Simulation summary

Compound  Symmetry  System  Functional  Result  measured
vacancy-ordered double perovskite rubidium hexachlorostannate  Fm$\bar{3}$m  uniaxially strained by +1% along [001]  GGA-PBEsol  static dielectric constant κ 7.9  -
scandium molybdenum aluminum carbide Sc$_{2}$Mo$_{4}$Al$_{3}$C$_{3}$  Cmcm  -  r²SCAN  L* 76; CIELAB a* (+ red, − green) 1; CIELAB b* 6; C*$_{ab}$ 6  -
sodium silver gallium telluride NaAgGa$_{2}$Te$_{4}$  I$\bar{4}$  -2.25% biaxial strain parallel to (001)  WC  frequency of the lowest Γ-point optical mode (negative values denote imaginary frequencies) 20.81 cm^-1  -
Au-In compound Au$_{4}$In$_{3}$  I4/mmm  -  r²SCAN  calculated VBM–CBM gap 0.00 eV  -
Ti-Cu-Al compound TiCu$_{3}$Al  Cmcm  -  r²SCAN  bulk elastic modulus 151 GPa  -
Si$_{0.92}$Sc$_{0.08}$O$_{x}$N$_{y}$ glass (N/(N+O) = 0.09)  -  -  a learned potential  density 2.374 g/cc; number density of atoms 69.559 atoms/nm³; mean cation coordination number 4.077  -
PtTe$_{2}$ (platinum ditelluride)  Pnnm  -  optPBE-vdW  calculated VBM–CBM gap 0.00 eV  PtTe2 (1T monolayer, P-3m1): band gap 0.51 eV (monolayer, film, scanning tunneling spectroscopy)
gallium aluminum antimonide GaAl$_{2}$Sb$_{3}$  Cc  C incorporated on the Sb sublattice (CSb), under growth conditions most conducive to the defect, on the 4a site at (0.12, 0.25, 0.88)  r²SCAN+rVV10 with HSE06 band edges  formation energy (charge 0, Fermi level at VBM) 2.25 eV; formation energy (charge -1, Fermi level at VBM) 2.27 eV  -